Simulation summary

Ba3Sr2InAl5 (space group No. 187) | r2SCAN | energy above hull 30 meV/atom | cohesive energy 3.06 eV/atom | states at Fermi level 0.60 per eV per atom | unenhanced Sommerfeld coefficient 15.6 mJ/(mol K²) | density 3.95 g/cm³
VCrNi8 (space group No. 83) | PBEsol+DMFT | electronic heat capacity coefficient γ 41.31 mJ/(mol K²)
Cu2Au12Zn5 (space group No. 12) | r2SCAN | energy above hull 47 meV/atom | cohesive energy 3.07 eV/atom | states at Fermi level 0.29 per eV per atom | unenhanced Sommerfeld coefficient 13.1 mJ/(mol K²) | density 14.83 g/cm³ | formation energy with spin-orbit coupling -0.117 eV/atom
amorphous SiO2-GeO2-B2O3 (25.8 mol% GeO2 and 7.5 mol% B2O3, balance SiO2) | r2SCAN+rVV10 (remark: a learned potential made the glass) | vibrational entropy at 300 K 1.82 k_B per atom | zero-point energy 102 meV/atom
HfZr2Sc3CoBi2 (space group No. 38) | PBEsol+DMFT | electronic heat capacity coefficient γ 17.820 mJ/(mol K²)
ZrCrAs (space group No. 189) | r2SCAN | energy above hull 141 meV/atom | cohesive energy 4.76 eV/atom | states at Fermi level 0.66 per eV per atom | unenhanced Sommerfeld coefficient 4.68 mJ/(mol K²) | density 7.19 g/cm³
NaGaCl4 (space group No. 19) | r2SCAN+rVV10 | vibrational entropy (50 K) 35.4 J/(mol K) | vibrational entropy (100 K) 89.4 J/(mol K) | vibrational entropy (200 K) 169.2 J/(mol K) | vibrational entropy (298 K) 222.6 J/(mol K) | vibrational entropy (600 K) 323.4 J/(mol K) | vibrational entropy (1000 K) 398.4 J/(mol K)
VS (space group No. 187) | PBEsol | lowest optical phonon at the zone centre (negative if imaginary) 407.3 cm⁻¹ | mean linear thermal expansion coefficient at 300 K 7.998 10⁻⁶/K | thermal expansion coefficient across the c axis at 300 K 7.822 10⁻⁶/K | thermal expansion coefficient along the c axis at 300 K 8.350 10⁻⁶/K | mean Grüneisen parameter at 300 K 1.607 | heat capacity at constant pressure at 300 K 42.98 J/(mol K)
scheelite-type SrMoO4 (space group I41/a) | first-order quasi-harmonic phonons in HSE06 (with r2SCAN's k-mesh correction) | mean linear thermal expansion at 300 K by HSE06 14.2 10⁻⁶/K | mean Grüneisen parameter at 300 K by HSE06 1.31 | thermal pressure coefficient at 300 K by HSE06 2.78 MPa/K | Reuss bulk modulus at 300 K by HSE06 62.9 GPa | heat capacity at constant pressure at 300 K by HSE06 115.8 J/(mol K) | volume at 300 K with vibrations by HSE06 14.98 Å³ per atom; vs measured: linear thermal expansion coefficient = 11.5 10⁻⁶/K (powder, 298 to 1273 K, high-temperature X-ray diffraction), Grüneisen parameter = 1.034 (Hill average from single-crystal elastic constants, ultrasonic pulse), bulk modulus = 73 GPa, heat capacity = 27.982 cal/(mol K) (298 K), volume = 14.55 Å³/atom (diffraction)
Mg2In5 (space group No. 127) | r2SCAN | energy above hull 0.0 meV/atom | cohesive energy 2.30 eV/atom | states at Fermi level 0.41 per eV per atom | unenhanced Sommerfeld coefficient 6.72 mJ/(mol K²) | density 6.05 g/cm³
PdRhNi2AsP (space group No. 99) | PBEsol+DMFT | electronic heat capacity coefficient γ 8.004 mJ/(mol K²)
La4Ag2N (space group P21/m) | r2SCAN | energy above hull 71 meV/atom | cohesive energy 4.30 eV/atom | states at Fermi level 0.75 per eV per atom | unenhanced Sommerfeld coefficient 12.46 mJ/(mol K²) | density 6.15 g/cm³
B2 VRu (space group No. 221) | r2SCAN | energy above hull 16 meV/atom | cohesive energy 5.80 eV/atom | states at Fermi level 0.97 per eV per atom | unenhanced Sommerfeld coefficient 4.58 mJ/(mol K²) | density 9.38 g/cm³
SmRu3B2 (space group No. 191) | r2SCAN | energy above hull 22 meV/atom | states at Fermi level 0.60 per eV per atom | unenhanced Sommerfeld coefficient 8.40 mJ/(mol K²) | density 9.93 g/cm³
Cd4BeS5 (space group No. 82) | r2SCAN, quasi-harmonic to first order, at constant pressure, with the electrons' part, if any | heat capacity at constant pressure at 300 K by r2SCAN 224 J/(mol K)
LaAg3Au (space group No. 11) | r2SCAN | energy above hull 16 meV/atom | cohesive energy 3.56 eV/atom | states at Fermi level 0.55 per eV per atom | unenhanced Sommerfeld coefficient 6.45 mJ/(mol K²) | density 10.17 g/cm³ | formation energy with spin-orbit coupling -0.372 eV/atom
Au4SnP10 (space group R3m) | r2SCAN | vibrational entropy (50 K) 76 J/(mol K) | vibrational entropy (100 K) 174 J/(mol K) | vibrational entropy (200 K) 334 J/(mol K) | vibrational entropy (298 K) 456 J/(mol K) | vibrational entropy (600 K) 698 J/(mol K) | vibrational entropy (1000 K) 884 J/(mol K)
HfTiCoIn (space group No. 99), +1% uniaxial strain along [110] | PBEsol+DMFT | electronic heat capacity coefficient γ 13.484 mJ/(mol K²)
ZrRhSb (space group No. 216) | r2SCAN | vibrational entropy (50 K) 7.2 J/(mol K) | vibrational entropy (100 K) 30.0 J/(mol K) | vibrational entropy (200 K) 70.2 J/(mol K) | vibrational entropy (298 K) 97.8 J/(mol K) | vibrational entropy (600 K) 148.5 J/(mol K) | vibrational entropy (1000 K) 186.3 J/(mol K)
MgHgSe2 (space group R3m) | r2SCAN+rVV10 | vibrational entropy (50 K) 37.2 J/(mol K) | vibrational entropy (100 K) 74.8 J/(mol K) | vibrational entropy (200 K) 130.0 J/(mol K) | vibrational entropy (298 K) 166.8 J/(mol K) | vibrational entropy (600 K) 234.4 J/(mol K) | vibrational entropy (1000 K) 285.2 J/(mol K)
Ti4ZnBi2 (space group I4/mcm) | r2SCAN+DMFT at 600 K with a fixed double counting | magnetic ions' share of the states at the poorer edge of the gap by DMFT, taken as 0 if there is no gap or a wide band sets it 0.00 % | electronic heat capacity coefficient by DMFT 32.9 mJ/(mol K²)
Li2LaTa2O7 (space group I4/mmm) | r2SCAN | energy above hull 53 meV/atom | cohesive energy 6.62 eV/atom | states at Fermi level 0.11 per eV per atom | unenhanced Sommerfeld coefficient 3.0 mJ/(mol K²) | density 7.24 g/cm³ | formation energy with spin-orbit coupling -3.041 eV/atom
YZr2Zn2 (space group No. 63) | r2SCAN | energy above hull 48 meV/atom | cohesive energy 3.92 eV/atom | states at Fermi level 0.69 per eV per atom | unenhanced Sommerfeld coefficient 8.20 mJ/(mol K²) | density 6.40 g/cm³
YNi4Pd (space group No. 216) | r2SCAN | energy above hull 84 meV/atom | cohesive energy 4.78 eV/atom | states at Fermi level 0.96 per eV per atom | unenhanced Sommerfeld coefficient 13.56 mJ/(mol K²) | density 8.77 g/cm³
FeCrTeO6 (space group No. 102) | r2SCAN+U | vibrational entropy (50 K) 3.6 J/(mol K) | vibrational entropy (100 K) 23.4 J/(mol K) | vibrational entropy (200 K) 81.0 J/(mol K) | vibrational entropy (298 K) 137.7 J/(mol K) | vibrational entropy (600 K) 267.3 J/(mol K) | vibrational entropy (1000 K) 375.3 J/(mol K)
Yb2Sn (space group No. 194) | r2SCAN | vibrational entropy (50 K) 33.0 J/(mol K) | vibrational entropy (100 K) 73.2 J/(mol K) | vibrational entropy (200 K) 121.5 J/(mol K) | vibrational entropy (298 K) 150.6 J/(mol K) | vibrational entropy (600 K) 202.5 J/(mol K) | vibrational entropy (1000 K) 240.6 J/(mol K)
La3Ru (space group No. 63) | r2SCAN | energy above hull 65 meV/atom | cohesive energy 4.73 eV/atom | states at Fermi level 1.18 per eV per atom | unenhanced Sommerfeld coefficient 11.12 mJ/(mol K²) | density 6.80 g/cm³
Ca2PN3 (space group No. 64) | r2SCAN | vibrational entropy (50 K) 3.0 J/(mol K) | vibrational entropy (100 K) 18.0 J/(mol K) | vibrational entropy (200 K) 59.4 J/(mol K) | vibrational entropy (298 K) 96.0 J/(mol K) | vibrational entropy (600 K) 180.0 J/(mol K) | vibrational entropy (1000 K) 251.4 J/(mol K)
Mg2SnTe3 (space group No. 71) | PET-OMAD-S (machine-learned potential) | lowest optical phonon at the zone centre (negative if imaginary) 57.46 cm⁻¹ | mean linear thermal expansion coefficient at 300 K 22.58 10⁻⁶/K | mean Grüneisen parameter at 300 K 2.165 | heat capacity at constant pressure at 300 K 151.92 J/(mol K) | entropy at 298.15 K 262.86 J/(mol K)
Rb4Pd3Br10 (space group No. 139) | r2SCAN+rVV10 | energy above hull 0.0 meV/atom | cohesive energy 3.03 eV/atom | states at Fermi level 0.18 per eV per atom | unenhanced Sommerfeld coefficient 7.3 mJ/(mol K²) | density 4.80 g/cm³
Y7ScO12 (space group No. 15) | r2SCAN, harmonic | vibrational entropy at 298 K by r2SCAN 386 J/(mol K) | highest phonon at Γ without the LO shift by r2SCAN 601 cm⁻¹ | most imaginary phonon (negative, or 0 if there is none) by r2SCAN 0 cm⁻¹ | lowest optical phonon at Γ (negative if imaginary) by r2SCAN 111 cm⁻¹ | mean phonon frequency by r2SCAN 326 cm⁻¹ | zero-point energy by r2SCAN 60.6 meV per atom
Ca2V3O8 (space group No. 12) | r2SCAN+U | isochoric heat capacity (50 K) 25 J/(mol K) | isochoric heat capacity (100 K) 86 J/(mol K) | isochoric heat capacity (200 K) 188 J/(mol K) | isochoric heat capacity (298 K) 243 J/(mol K) | isochoric heat capacity (600 K) 299 J/(mol K) | isochoric heat capacity (1000 K) 315 J/(mol K)